DFT-r2SCAN run on HfPdAl2 (space group Cmcm) finished: plasma frequency = 4.05 eV, rms Fermi velocity = 5.75 ×10⁵ m/s, resistivity times mean free path = 18.1 ×10⁻¹⁶ Ω m², lowest plasma frequency = 3.79 eV, highest plasma frequency = 4.40 eV, resistivity times mean free path along best axis = 15.2 ×10⁻¹⁶ Ω m²
DFT-HSE06 run on Cs4Cu4TeSe3 (space group Cm) finished: mean distance from Se to its 2 nearest neighbours = 2.282 Å, mean distance from Te to its 2 nearest neighbours = 2.452 Å
DFT-r2SCAN run on AgRu(PO4)2 (space group C2/m), at 300 K finished: frequency below which heat is carried (50%) = 85 cm-1, frequency below which heat is carried (90%) = 264 cm-1
DFT-r2SCAN run on PdPt2Ga2 (space group R-3m) finished: bulk modulus = 180 GPa
r2SCAN with HSE06 band edges run on HgRh2Se4 (space group Fd-3m), vacant mercury site (Va_Hg), optimal growth conditions for forming the defect (remark: further charges may be stable) finished: formation energy with Fermi level at valence band top (charge -1) = 1.59 eV, formation energy with Fermi level at valence band top (charge -2) = 2.19 eV
DFT-r2SCAN run on Mg3Zn2 (space group Immm) finished: field gradient Vzz (Zn) = 2.32 ×10²¹ V/m², field gradient's asymmetry (Zn) = 0.27, quadrupole coupling size (Zn) = 6.84 MHz, highest NQR line (Zn) = 2.02 MHz
DFT-r2SCAN run on Zn8TeSe7 (space group F-43m) finished: specific heat at 300 K = 0.318 J/(g K)
r2SCAN+rVV10 run on BaLaSe2 (space group R-3m) finished: band centre from the Fermi level (filled shells, Se 4p) = -4.06 eV
DFT-HSE06 run on C12H6Li2O4(102) surface (space group P2_1/c), outermost layer 2 H, subsurface O, from the bulk band edges finished: surface ionization energy = 6.2 eV
r2SCAN+rVV10 run on Nb4Si3GeTe4 (space group I-42m) finished: density of states within about 0.4 eV of the Fermi level = 0.448 states/eV per atom
DFT-HSE06 run on MgS (space group R3m) finished: calculated band gap = 4.5 eV
DFT-r2SCAN run on Ba2SiSe4 (space group P21/m) finished: lattice constant a = 6.973 Å, lattice constant b = 7.089 Å, lattice constant c = 9.233 Å, density = 4.757 g/cm³, mean distance to the nearest neighbour = 2.557 Å, β of the conventional cell = 108.9 ° [observed: a = 9.18, b = 7.03, c = 6.87 Å (on the paper's own axes), density 4.9 g/cm³ (monoclinic, calculated from X-ray cell)]
r2SCAN+U run on Ca2YWO6 (space group P2_1/c) finished: energy above hull = 61 meV/atom, density = 5.74 g/cm³
HSE06+SOC run on 1T-SnSe2 (space group P-3m1) finished: undoped Seebeck coefficient with scattering by density of states (600 K) = -872 μV/K, undoped Seebeck coefficient with scattering by density of states (900 K) = -635 μV/K
BEEF-vdW run on scheelite-type PbMoO4 finished: formation energy = -1.9 eV/atom [observed: formation enthalpy -1051.9 kJ/mol, or -1.817 eV/atom (wulfenite, 298.15 K)]
DFT-r2SCAN run on Y2IrPtAl4 (space group Amm2) finished: elastic constant (C11) = 156 GPa, elastic constant (C12) = 97.8 GPa, elastic constant (C13) = 53.3 GPa, elastic constant (C22) = 198 GPa, elastic constant (C23) = 72.6 GPa, elastic constant (C33) = 144 GPa
DFT-PBEsol run on Y6MoO12 (space group R-3), +3% uniaxial strain along [11-20] finished: static dielectric constant = 33
r2SCAN+rVV10 run on R-3c LaAlO3(11-20) on Fd-3m Bi2Sn2O7(110) finished: work of separation = 1.24 J/m², shortest distance across = 1.89 Å, interface dipole = 0.73 eV
WC run on Zr4InCdC2 (space group P-6m2) finished: calculated band gap = 0.0 eV
r2SCAN+rVV10 run on KNa2AuS2 (space group Pnnm) finished: hole mass (along a) = 0.63 m_e, hole mass (along b) = 3.9 m_e, hole mass (along c) = 12 m_e
r2SCAN+rVV10 run on Na2Sn2Se3 (space group I2_13) finished: formation energy = -0.8 eV/atom
r2SCAN with HSE06 band edges run on GaAl7O12 (space group R-3), vacant aluminum site (Va_Al), Wyck. 18f, x/a = 0.0, y/b = 0.5, z/c = 0.15 finished: zero phonon line (electron capture at charge -2) = 4.06 eV, relaxation energy (electron capture at charge -2) = 1.46 eV, mean phonon energy (electron capture at charge -2) = 81 meV, lower bound on the Huang Rhys factor (electron capture at charge -2) = 18.1, classical barrier to nonradiative capture (electron capture at charge -2) = 1.16 eV, emission peak if radiative (electron capture at charge -2) = 2.60 eV
DFT-r2SCAN run on HfZr3C2 (space group P-3m1), carbon-site phosphorus (P_C) (next to 6 Zr), 1-in-12 replacement (remark: doubtful: the average over energy may be far from the value at the Fermi level itself, and can even change the other way) finished: density of states within about 0.4 eV of the Fermi level = 0.728 states/eV per atom
r2SCAN+rVV10 run on HgGeS (space group Pmmn) finished: elastic constant (C11) = 52.3 GPa, elastic constant (C12) = 14.5 GPa, elastic constant (C13) = 21.8 GPa, elastic constant (C22) = 102 GPa, elastic constant (C23) = -5.5 GPa, elastic constant (C33) = 34.9 GPa